Calculated properties

| formula | space group | system | functional | thermodynamic driving force for aqueous decomposition at pH 7 and a potential of 1.23 V [eV per atom] | proportion of atoms other than O and H forming aqueous or gaseous species at 1.23 V and pH 7 [%] | PBR based on oxygen-containing solid products (pH 7, 1.23 V) |
|---|---|---|---|---|---|---|
| K-struvite (KMgPO4·6H2O) | - | pH: 7 | a Pourbaix diagram (r²SCAN+rVV10, with tabulated energies of ions and oxides) | 0.01 | 44 | 0.4 |
| TaMn3O8 | P1 | pH: 7 | a Pourbaix diagram (r²SCAN, with tabulated energies of ions and oxides) | 0.05 | 0.00 | 1.0 |
| α-W2ZrO8 | - | pH: 7 | a Pourbaix diagram (r²SCAN, with tabulated energies of ions and oxides) | 0.10 | 67 | 0.2 |
| rutile SnO2 | P42/mnm | pH: 7 | a Pourbaix diagram (r²SCAN, with tabulated energies of ions and oxides) | 0.00 | 0.00 | 0.0 |
| Ti2MgO4 | R3m | pH: 7 | a Pourbaix diagram (r²SCAN, with tabulated energies of ions and oxides) | 0.64 | 33 | 0.8 |